First-principles data

gold (space group Fm-3m), -2% biaxial strain in the (001) plane / DFT-PBEsol / volume per atom 17 Å^3/atom [observed: unstrained Au (Fm-3m): volume 16.88 Å³/atom (293 K, diffraction)]
ZB indium monophosphide / DFT-PBEsol (remark: without LO-TO splitting) / highest Γ-point phonon frequency 295 cm^-1 [observed: highest zone-centre phonon 306.9 cm⁻¹ (zinc blende (B3), confocal micro-Raman)]
Cd2 Hg1 S2 Se1 (space group P3m1) / GLLB-SC / direction-averaged hole mass mh (harmonic mean) 0.278 m₀
thorium(IV) oxide (space group Fm-3m) / r2SCAN+rVV10 / density 10.05 g/cm3 / energy above the convex hull of competing phases -372 meV/atom / atomisation energy per atom 8.27 eV atom⁻¹ [observed: density 10 g/cm³ (fluorite, theoretical density), cohesive energy 8.022 eV per atom (heats of formation)]
Cs1 Li1 Pb2 Te3 (space group R3m) / DFT-HSE06 / calculated energy band gap 1.9 eV
Cu3PS4 (space group Pmn21) / DFT-r2SCAN / rigidity modulus 39 GPa / modulus of elasticity 102 GPa
Cu1 Si3 Sr1 (space group I4mm) / PBEsol with the coupling to phonons / Sommerfeld coefficient 3.14 mJ/(mol K²)
Ca1 Cd1 Pd2 (space group Fm-3m) / optB88-vdW / volume per atom 19 Å^3/atom
Cr1 O6 Sb1 Ti1 (space group P42nm) / r2SCAN+U / bulk modulus B0 224 GPa
LiNbSe2 (space group P63/mmc) / HSEsol / net spin moment 0.0 μB/atom
aurous chloride (space group P21/m) / r2SCAN+rVV10 / volume per atom 24 Å^3/atom
C3 Nb1 Ta1 Ti1 (space group I4mm) / MACE-MPA-0 (machine-learned potential) / lowest optical-branch frequency at the BZ center (negative for an imaginary mode) 144.5 cm^-1
LaYO3 (space group P3m1), at 6 GPa / DFT-PBE / volume per atom 15 Å^3/atom
palladous chloride (space group P42/m) / r2SCAN+rVV10 / ΔHf -0.7 eV atom⁻¹ [observed: PdCl2 (phase not stated): formation enthalpy -0.6865 eV/atom (298 K)]
rock-salt CaTe (space group Fm-3m), at 0.5 GPa / rev-vdW-DF2 / direction-averaged hole mass mh (harmonic mean) 0.314 m₀
Cu4 K1 P2 (space group R-3m) / a learned potential, at 300 K with vibrations, on a structure that the potential relaxed and DFT didn't / mean atomic volume at T = 300 K from a machine-learned force field with lattice vibrations 16.81 Å^3/atom